Computed values

At the r2SCAN+rVV10 level, brownmillerite Sr2Co2O5 (Ima2) shows a spin contribution to the Co magnetic moment of 2.70 μB and a spin contribution to the O magnetic moment of 0.30 μB. Measurements on it find an ordered moment of 3.12 μB (for Co, give or take 0.13, the larger of two, on the octahedral site, at 10 K, by neutron diffraction, on a powder).
According to HSE06, Co2FeSi (Fm-3m) has a spin contribution to the Co magnetic moment of 1.59 μB and a spin contribution to the Fe magnetic moment of 3.30 μB. Measurements on it find an ordered moment of 1.2 μB (L2_1 full Heusler, for Co, 300 K, XMCD at L2) and an ordered moment of 2.6 μB (L2_1 full Heusler, for Fe, 300 K, XMCD at L2).
According to BEEF-vdW, cubic perovskite RbCoF3 has a spin contribution to the Co magnetic moment of 2.57 μB. When RbCoF3 (phase not stated) is measured, the ordered moment is 3 μB (for Co, 4.2 K).
At the r2SCAN+rVV10 level, Co2MnGe (Fm-3m) shows a spin contribution to the Co magnetic moment of 1.04 μB and a spin contribution to the Mn magnetic moment of 3.15 μB. Experiment gives it an ordered moment of 0.93 μB (for Co, XMCD) and an ordered moment of 3.25 μB (for Mn, XMCD).
At the vdW-DF-cx level, shandite-type Co3Sn2S2 shows a spin contribution to the Co magnetic moment of 0.34 μB. When it is measured, the ordered moment is 0.3 μB (rhombohedral shandite, for Co, earlier transport measurements as cited).
According to optB86b-vdW, Heusler Co2FeGe (Fm-3m) has a spin contribution to the Co magnetic moment of 1.36 μB and a spin contribution to the Fe magnetic moment of 2.81 μB. Experimentally, Co2FeGe (Fm-3m) has an ordered moment of 2.56 μB (for Fe, 5 K, powder neutron diffraction).